DFT results

According to r2SCAN+rVV10, C16H16N2O [P21] has an energy above the convex hull of 159 meV/atom, a cohesive energy (E_coh) of 5.04 eV per atom and a mass per unit volume of 1.30 g/cm³.
At the DFT (PBEsol) level, CdPbPSb [I212121] shows a cell volume per atom of 30.8 Å³ per atom.
According to r2SCAN meta-GGA, Be₄TeO₇ [F4̄3m, No. 216] (temp. 600 K) has a 3rd-order/2nd-order force ratio in percent for thermal displacements with classical statistics of 18, a percent of heat-carrying phonon scattering due to four-phonon processes of 8 and a percentage contribution of tunneling to thermal conductivity of 3.
According to r2SCAN meta-GGA, Ni₂Cu₃ [Immm, No. 71] has a magnetization M of 0.18 μ_B/atom.
According to r2SCAN + SOC, electrons in BaBe2Si2O7 [Pmn21] has a thermoelectric power at 600 K and a carrier density of 1e+18 cm⁻³ of -482 μV K⁻¹, a thermoelectric power at 600 K and a carrier density of 1e+19 cm⁻³ of -287 μV K⁻¹ and a thermoelectric power at 600 K and a carrier density of 1e+20 cm⁻³ of -117 μV K⁻¹.
At the r2SCAN+rVV10 level, Cm InGa3N4(010) [wurtzite (11-20)] on I-42d ZnGeAs2(100) shows a work of separation of 1.43 J/m^2, a smallest cross-interface atomic separation of 1.87 Å and an interfacial dipole of 0.499 eV.
At the r2SCAN+rVV10 level, TlErSe₂ [R3̄m, No. 166] (temp. 300 K) shows a lattice thermal conductivity κ_L in the a direction of 1.8 W/mK, a phonon thermal conductivity along b of 1.8 W/mK and a c-axis phonon thermal conductivity k_ph of 1.3 W/mK.
At the r2SCAN+rVV10 shifted to the HSE06 gap level, K₂Cr₂AsSe₆ [C2/m, No. 12] shows a calculated absorption onset energy minus bandgap of 0.49 eV, a threshold energy for direct absorption of 10 per micrometer of 2.10 eV, a direct optical absorption coefficient α at λ = 589 nm of 10 per μm and a photovoltaic efficiency limit of a 0.5 μm film from direct optical transitions of 12.5 %.
At the r2SCAN meta-GGA level, L12 Hf₃Al shows an intensity reflection coefficient at 450 nm of 55 %, an intensity reflection coefficient at 550 nm of 62 %, an intensity reflection coefficient at 633 nm of 58 % and an intensity reflection coefficient at 650 nm of 56 %.
According to r2SCAN+D3(BJ), dialuminum trisulfide [C2/m, No. 12] (ε_biax = -3% in the (001) plane) has a unit-cell parameter a of 12.94 Å, a unit-cell parameter b of 3.568 Å, a lattice constant c of 9.317 Å, a mass per unit volume of 2.340 g/cm³, an average nearest-neighbor distance of 2.195 Å and a distance from sulfur to the closest atom in its first coordination shell of 2.156 Å. Measurements on unstrained Al2S3 (wurtzite, P63mc) find a density of 2.55 g/cm³.
At the HSE06 hybrid DFT level, NdGaO3 [Pnma] shows a high-frequency dielectric constant of 4.24, a n of 2.06, an optical anisotropy Δn of 0.033, a normal-incidence reflectivity from ε_∞ of 0.120 and an electronic contribution to the polarizability of 7.17 Å³ per formula unit. Experiment gives NdGaO3 (Pnma) an electronic permittivity of 4.41 (along c, 295 K, infrared generalized ellipsometry).
At the r2SCAN+rVV10 level, Sr₅As₄ [Cmce, No. 64] shows a phonon cutoff frequency of 221 cm^-1, an average phonon frequency of 118 cm^-1, a Debye characteristic temperature from the first moment of the phonon spectrum of 226 K, a largest gap in the phonon spectrum of 25 cm^-1, a vibrational energy at 0 K of 21.9 meV/atom and a gravimetric heat capacity at constant volume (298 K) of 0.295 J/(g K).